First-principles data

Q: What does r²SCAN give for perovskite CdVO3 in Pnma?
A: The volume is 11 Å³ per atom.

Q: What does PBE give for face-centered cubic Al?
A: The volume is 17 Å³ per atom.
Measurements on it find a volume of 16.60 Å³/atom (diffraction).

Task: estimate the PBEsol result for cooperite (PtS) (at p = 2.5 GPa).
Answer: volume 18 Å³ per atom
In experiments on PtS (P42/mmc) at ambient pressure, the volume is 18.36 Å³/atom (diffraction).

Task: estimate the r2SCAN+U result for monoclinic Ti$_{3}$F$_{11}$ in C2, #5.
Answer: volume 18 Å³ per atom

Task: estimate the HSE06 result for LaMgO(BO3) in Pnma.
Answer: volume 12 Å³ per atom

Task: estimate the MACE-MPA-0 (machine-learned potential) result for WTaCuAl5 in P4/mmm.
Answer: volume 15 Å³ per atom

Task: estimate the PBE result for orthorhombic Eu$_{2}$NbMoN$_{4}$ in Pmma, #51.
Answer: volume 12 Å³ per atom

Q: What does optB88-vdW give for IrCuIn2 in P4/mmm?
A: The volume is 17 Å³ per atom.

Q: What does r²SCAN give for tetragonal ScTa$_{4}$C$_{5}$ in I4/m, #87?
A: The volume is 11 Å³ per atom.

Task: estimate the r²SCAN result for cubic SrSnXe$_{2}$F$_{6}$ in Fm-3m, #225.
Answer: volume 19 Å³ per atom

Task: estimate the r2SCAN+rVV10 result for graphite (C) in P6$_{3}$/mmc, #194 (biaxially strained by +0.5% in the (0001) plane).
Answer: volume 9 Å³ per atom
In experiments on unstrained C (P63/mmc), the volume is 8.82 Å³/atom (diffraction).

Q: What does r²SCAN give for cubic BiPtS in P2$_{1}$3, #198?
A: The volume is 21 Å³ per atom.

Task: estimate the LDA result for tetragonal ZrScRu$_{2}$ in P4/mmm, #123.
Answer: volume 16 Å³ per atom

Task: estimate the Tersoff (force field) result for 6H-SiC (-1.5% uniaxial deformation along [0001]).
Answer: volume 10 Å³ per atom
As measured, unstrained SiC (6-layer polytype, P63mc) has a volume of 10.36 Å³/atom (diffraction).

Q: What does r2SCAN+U give for tetragonal FeSnF$_{4}$ in I4, #79?
A: The volume is 21 Å³ per atom.

Q: What does r²SCAN give for orthorhombic GdTiNbN$_{4}$ in Cmc2$_{1}$, #36?
A: The volume is 12 Å³ per atom.

Q: What does r²SCAN give for CsLiO in I4/mmm?
A: The volume is 24 Å³ per atom.

Q: What does PBEsol give for AlZrCSi in P4/mmm?
A: The volume is 15 Å³ per atom.

Task: estimate the PET-OMAD-S (machine-learned potential) result for AuCuSn2 in P-3m1 (-2.4% uniaxial strain along [0001]).
Answer: volume 20 Å³ per atom

Q: What does r²SCAN give for HfNb3BeB3 in Pmm2?
A: The volume is 12 Å³ per atom.

Task: estimate the r²SCAN result for rhombohedral ScIrTe$_{6}$ in R-3, #148.
Answer: volume 31 Å³ per atom

Q: What does r²SCAN give for monoclinic K$_{9}$Rh$_{2}$O$_{9}$ in C2/m, #12?
A: The volume is 18 Å³ per atom.

Q: What does r²SCAN give for Ca1 Ge3 Y1 in Cmcm, no. 63?
A: The volume is 23 Å³ per atom.

Q: What does r2SCAN+rVV10 give for trigonal Zr$_{2}$AsTe$_{2}$ in P-3m1, #164?
A: The volume is 27 Å³ per atom.